formula & symmetry & case & theory & remark & result & expt. \\
\hline
CaLaAsSe & R3m & - & r2SCAN+rVV10 & - & isochoric heat capacity (50 K) 35.2 J/(mol K); isochoric heat capacity (100 K) 72.0 J/(mol K); isochoric heat capacity (200 K) 91.6 J/(mol K); isochoric heat capacity (298 K) 96.0 J/(mol K); isochoric heat capacity (600 K) 98.8 J/(mol K); isochoric heat capacity (1000 K) 99.6 J/(mol K) & - \\
Ca$_{2}$MgNi$_{2}$ & C2/c & - & DFT-r2SCAN & - & energy above hull 37 meV/atom; cohesive energy 3.12 eV/atom; states at Fermi level 0.45 per eV per atom; unenhanced Sommerfeld coefficient 5.35 mJ/(mol K²); density 3.49 g/cm³ & - \\
RhSn$_{2}$ & I4/mcm & -2% biaxial strain in the (110) plane & PBEsol+DMFT & - & electronic heat capacity coefficient γ 2.892 mJ/(mol K²) & - \\
non-crystalline SiC$_{0.435}$N$_{0.739}$ (density 2.993 g/cm³) & - & - & r2SCAN+rVV10 & a learned potential made the glass & vibrational entropy at 300 K 1.196 k_B per atom; zero-point energy 106 meV/atom & - \\
alpha-Ti & P6$_{3}$/mmc & - & PBEsol+DMFT & - & electronic heat capacity coefficient γ 2.575 mJ/(mol K²) & Sommerfeld coefficient 3.3 mJ/(mol K²) (α, A3) \\
Ca6Zn5Sn & Immm & - & DFT-r2SCAN & - & energy above hull 65 meV/atom; cohesive energy 2.26 eV/atom; states at Fermi level 0.51 per eV per atom; unenhanced Sommerfeld coefficient 14.5 mJ/(mol K²); density 3.78 g/cm³; formation energy with spin-orbit coupling -0.332 eV/atom & - \\
CaRh$_{6}$Ge$_{3}$Sb & P$\bar{6}$m2 & - & DFT-r2SCAN & - & energy above hull 22 meV/atom; cohesive energy 5.11 eV/atom; states at Fermi level 0.32 per eV per atom; unenhanced Sommerfeld coefficient 8.2 mJ/(mol K²); density 9.33 g/cm³; formation energy with spin-orbit coupling -0.655 eV/atom & - \\
Sc$_{2}$O$_{2}$S & P$\bar{3}$m1 & - & DFT-r2SCAN & - & isochoric heat capacity (50 K) 7.5 J/(mol K); isochoric heat capacity (100 K) 36.0 J/(mol K); isochoric heat capacity (200 K) 80.0 J/(mol K); isochoric heat capacity (298 K) 100.0 J/(mol K); isochoric heat capacity (600 K) 117.5 J/(mol K); isochoric heat capacity (1000 K) 122.0 J/(mol K) & - \\
Cr$_{5}$Al & P4/mmm & - & PBEsol+DMFT & - & electronic heat capacity coefficient γ 33.618 mJ/(mol K²) & - \\
Ba$_{2}$Rh$_{4}$Sn$_{3}$Bi & P$\bar{4}$m2 & - & DFT-r2SCAN & - & energy above hull 76 meV/atom; cohesive energy 4.39 eV/atom; states at Fermi level 0.60 per eV per atom; unenhanced Sommerfeld coefficient 14.3 mJ/(mol K²); density 8.74 g/cm³; formation energy with spin-orbit coupling -0.592 eV/atom & - \\
B2 YRh & Pm-3m & - & PET-OMAD-S (machine-learned potential) & - & mean linear thermal expansion coefficient at 300 K 10.65 10⁻⁶/K; mean Grüneisen parameter at 300 K 1.699; heat capacity at constant pressure at 300 K 49.06 J/(mol K); entropy at 298.15 K 78.80 J/(mol K) & - \\
ZrTiTe4 & P2/m & - & PBEsol+DMFT & - & electronic heat capacity coefficient γ 5.352 mJ/(mol K²) & - \\
BaMg$_{3}$TiN$_{4}$ & Cm & - & DFT-r2SCAN & - & vibrational entropy (50 K) 9.9 J/(mol K); vibrational entropy (100 K) 36.9 J/(mol K); vibrational entropy (200 K) 103.5 J/(mol K); vibrational entropy (298 K) 163.8 J/(mol K); vibrational entropy (600 K) 298.8 J/(mol K); vibrational entropy (1000 K) 407.7 J/(mol K) & - \\
MgZr$_{2}$Rh & P4mm & +1.5% uniaxial strain along [110], other dimensions held & PBEsol+DMFT & - & electronic heat capacity coefficient γ 4.348 mJ/(mol K²) & - \\
Zr$_{5}$PdSb$_{3}$ & P6$_{3}$/mcm & - & DFT-r2SCAN & - & energy above hull 0.0 meV/atom; cohesive energy 5.30 eV/atom; states at Fermi level 0.60 per eV per atom; unenhanced Sommerfeld coefficient 12.78 mJ/(mol K²); density 8.08 g/cm³; formation energy with spin-orbit coupling -0.832 eV/atom & - \\
non-crystalline Hf–Al–O–N (25.9 at.% Hf, 14.6 at.% Al, 31.6 at.% O and 28 at.% N) & - & - & r2SCAN+rVV10 & a learned potential made the glass & vibrational entropy at 300 K 2.20 k_B per atom; zero-point energy 75.3 meV/atom & - \\
Mo3Al5 & Cmmm & - & DFT-PBEsol & - & lowest optical phonon at the zone centre (negative if imaginary) 111.9 cm⁻¹; mean linear thermal expansion coefficient at 300 K 9.240 10⁻⁶/K; mean Grüneisen parameter at 300 K 1.828; heat capacity at constant pressure at 300 K 183.12 J/(mol K); entropy at 298.15 K 202.48 J/(mol K) & - \\
Y3Pt4Ge13 & R3c & - & DFT-r2SCAN & - & energy above hull 95 meV/atom; cohesive energy 4.79 eV/atom; states at Fermi level 0.27 per eV per atom; unenhanced Sommerfeld coefficient 12.8 mJ/(mol K²); density 8.93 g/cm³; formation energy with spin-orbit coupling -0.512 eV/atom & - \\
Ba$_{2}$Zn$_{3}$AlGe$_{4}$ & P$\bar{4}$m2 & - & DFT-r2SCAN & - & energy above hull 19 meV/atom; cohesive energy 3.20 eV/atom; states at Fermi level 0.16 per eV per atom; unenhanced Sommerfeld coefficient 3.9 mJ/(mol K²); density 6.00 g/cm³ & - \\
Chevrel-phase YMo$_{6}$S$_{8}$ & - & - & DFT-r2SCAN & - & isochoric heat capacity (50 K) 57 J/(mol K); isochoric heat capacity (100 K) 159 J/(mol K); isochoric heat capacity (200 K) 285 J/(mol K); isochoric heat capacity (298 K) 328 J/(mol K); isochoric heat capacity (600 K) 362 J/(mol K); isochoric heat capacity (1000 K) 369 J/(mol K) & - \\
AlRhO$_{3}$ & P6$_{3}$/mmc & - & r2SCAN, harmonic & - & ratio of the lowest phonon gap's upper edge to its lower (1 if there is no gap) by r2SCAN 1; zero-point energy by r2SCAN 87.2 meV per atom; vibrational entropy at 298 K by r2SCAN 61.0 J/(mol K) & - \\
WMoSiN & Pmm2 & - & PBEsol+DMFT & - & electronic heat capacity coefficient γ 4.308 mJ/(mol K²) & - \\
NiSe$_{2}$ & P$\bar{3}$m1 & - & r2SCAN+rVV10 & - & energy above hull 5 meV/atom; cohesive energy 3.78 eV/atom; states at Fermi level 0.43 per eV per atom; unenhanced Sommerfeld coefficient 3.03 mJ/(mol K²); density 6.65 g/cm³ & NiSe2 (Pa-3): Sommerfeld coefficient 8.49 mJ/(mol K²) (by heat capacity); NiSe2 (pyrite, Pa-3): density 6.792 g/cm³ (powder, X-ray) \\
non-crystalline Nb–La–Hf–O (16.3 at.% Nb, 11.4 at.% La, 4.9 at.% Hf and 67.5 at.% O) & - & - & r2SCAN+rVV10 & a learned potential made the glass & vibrational entropy at 300 K 2.59 k_B per atom; zero-point energy 65.2 meV/atom & - \\